First-principles data

Q: What does DFT (r2SCAN) give for LuVF6 in Fm-3m (remark: doubtful: the average over energy may be far from the value at the Fermi level itself, and can even change the other way)?
A: The density of states within about 0.2 eV of the Fermi level is 0.940 states/eV per atom.

Q: What does LAK give for HfNbC in R3m?
A: The density of states within about 0.2 eV of the Fermi level is 0.594 states/eV per atom and the mean Fermi velocity is 4.267 10⁵ m/s.

Task: estimate the rVV10 result for NbPtSTe3 in P3m1.
Answer: density of states within about 0.2 eV of the Fermi level 0.821 states/eV per atom

Task: estimate the AM05 result for BaWSe3 in Pm-3m.
Answer: density of states within about 0.2 eV of the Fermi level 0.530 states/eV per atom

Q: What does hybrid DFT (HSE06) give for a (101)-oriented TaRu3Si2 surface in P4/mmm (11.1-Å-thick slab)?
A: The density of states within about 0.2 eV of the Fermi level is 0.287 states/eV per atom.

Q: What does vdW-DF3-opt2 give for La2Cr2CSi2 in I4/mmm (2 GPa)?
A: The density of states within about 0.2 eV of the Fermi level is 0.891 states/eV per atom.

Task: estimate the DFT (r2SCAN) result for Sn4SiGe5 in R3m.
Answer: density of states within about 0.2 eV of the Fermi level 0.066 states/eV per atom

Q: What does DFT (r2SCAN) give for NiAu5In4 in C2/m?
A: The density of states within about 0.2 eV of the Fermi level is 0.406 states/eV per atom.

Q: What does DFT-PBEsol give for Co3PtSi4 in R3 (on the lattice of Co3NiSi4)?
A: The density of states within about 0.2 eV of the Fermi level is 0.407 states/eV per atom.

Q: What does r2SCAN+SOC give for CuPt in P4/mmm?
A: The density of states within about 0.2 eV of the Fermi level is 0.908 states/eV per atom.

Task: estimate the DFT-PBEsol result for Sc3CoCu2Al3 in P-62m.
Answer: density of states within about 0.2 eV of the Fermi level 0.912 states/eV per atom

Q: What does AM05 give for PdNO2Br6 in Cmmm (1.5 GPa)?
A: The density of states within about 0.2 eV of the Fermi level is 0.800 states/eV per atom.

Task: estimate the DFT-PBEsol result for Hf2Ru in I4/mmm.
Answer: density of states within about 0.2 eV of the Fermi level 1.009 states/eV per atom and mean Fermi velocity 3.302 10⁵ m/s

Task: estimate the DFT (r2SCAN) result for a (11-20)-oriented AuAg3In surface in R3m (5.9-Å-thick slab).
Answer: density of states within about 0.2 eV of the Fermi level 0.330 states/eV per atom

Task: estimate the N12 result for Mn2Ge2STe3 in R3m (remark: not the ground state; doubtful).
Answer: density of states within about 0.2 eV of the Fermi level 0.590 states/eV per atom

Task: estimate the DFT (r2SCAN) result for Mn3PdNi4 in I4/mmm.
Answer: density of states within about 0.2 eV of the Fermi level 0.624 states/eV per atom, spin polarisation near the Fermi level -18.51 % and largest spin moment on one atom 3.786 μB

Task: estimate the hybrid DFT (HSE06) result for ordered ScTe0.5Se0.5 in P-6m2 (+3% axial strain in the [0001] direction).
Answer: density of states within about 0.2 eV of the Fermi level 0.547 states/eV per atom and mean Fermi velocity 3.555 10⁵ m/s

Q: What does DFT-PBEsol give for Hf3Ru2Cu in P4/mmm?
A: The density of states within about 0.2 eV of the Fermi level is 0.517 states/eV per atom, the shear modulus (Hill average) is 81.33 GPa, the Young's modulus (Hill average) is 212.4 GPa, the elastic constant C11 is 320.1 GPa, the elastic constant C12 is 122.7 GPa and the elastic constant C13 is 124.2 GPa.

Task: estimate the BLYP result for V2Re7 in P-3m1 (-2.4% (0001) biaxial strain).
Answer: density of states within about 0.2 eV of the Fermi level 0.876 states/eV per atom, energy relative to the unstrained cell 23.81 meV/atom and mean in-plane stress, positive in tension -11.09 GPa

Q: What does HISS give for Cu3CS4 in I-42m (-0.5% uniaxial strain along [001]) (remark: doubtful: the average over energy may be far from the value at the Fermi level itself, and can even change the other way)?
A: The density of states within about 0.2 eV of the Fermi level is 0.532 states/eV per atom.

Q: What does DFT-PBEsol give for a (010)-oriented ScPtGaAl surface in Cmc21 (9.7-Å-thick slab)?
A: The density of states within about 0.2 eV of the Fermi level is 0.579 states/eV per atom.

Q: What does DFT (r2SCAN) give for Zr2MoSb in P4/mmm?
A: The density of states within about 0.2 eV of the Fermi level is 0.619 states/eV per atom and the mean Fermi velocity is 4.368 10⁵ m/s.

Task: estimate the WC result for D022-Mn3Ga (-2% axial strain in the [001] direction).
Answer: density of states within about 0.2 eV of the Fermi level 0.789 states/eV per atom, mean Fermi velocity 2.862 10⁵ m/s, spin polarisation near the Fermi level -53.75 % and largest spin moment on one atom 2.961 μB
In experiments on unstrained Mn3Ga (I4/mmm), the ordered moment is 2 μB (powder, for Mn, neutron diffraction).

Q: What does hybrid DFT (HSE06) give for TaV2N in C2/m?
A: The density of states within about 0.2 eV of the Fermi level is 0.341 states/eV per atom and the mean Fermi velocity is 4.129 10⁵ m/s.

Task: estimate the DFT (r2SCAN) result for InAl3NSb3 in R3m.
Answer: density of states within about 0.2 eV of the Fermi level 0.102 states/eV per atom

Q: What does DFT (r2SCAN) give for a (010)-oriented Pd5Se surface in C2/m (8.7-Å-thick slab)?
A: The density of states within about 0.2 eV of the Fermi level is 0.864 states/eV per atom.

Task: estimate the DFT-PBEsol result for ScTiCo2 in P4/mmm.
Answer: density of states within about 0.2 eV of the Fermi level 0.722 states/eV per atom, mean Fermi velocity 3.126 10⁵ m/s, spin polarisation near the Fermi level 12.23 % and largest spin moment on one atom 0.620 μB

Task: estimate the DFT-PBEsol result for Hf5Si2N3 in R-3m.
Answer: density of states within about 0.2 eV of the Fermi level 0.302 states/eV per atom

Q: What does DFT (LDA) give for IrCo2GeSi2 in Amm2?
A: The density of states within about 0.2 eV of the Fermi level is 0.666 states/eV per atom, the largest spin moment on one atom is 0.000 μB and the spin polarisation near the Fermi level is -6.88 %.

Q: What does revTPSS give for CaAg2Ge2 in I4/mmm ([110] axis strained by +2%, remaining dimensions unchanged)?
A: The density of states within about 0.2 eV of the Fermi level is 0.298 states/eV per atom.

Q: What does DFT-PBEsol give for a (100)-oriented YGeS surface in I4/mmm (7.5-Å-thick slab)?
A: The density of states within about 0.2 eV of the Fermi level is 0.477 states/eV per atom.

Task: estimate the DFT (r2SCAN) result for Sc3GeTe2 in P-3m1 (at the lattice parameters of Y3GeTe2).
Answer: density of states within about 0.2 eV of the Fermi level 0.596 states/eV per atom, Drude plasma energy (mean over directions) 2.799 eV, Drude plasma energy (in the basal plane) 2.916 eV, Drude plasma energy (along c) 2.548 eV, resistivity times mean free path, ρλ (mean over directions) 24.97 10⁻¹⁶ Ω m² and resistivity times mean free path, ρλ (in the basal plane) 23.35 10⁻¹⁶ Ω m²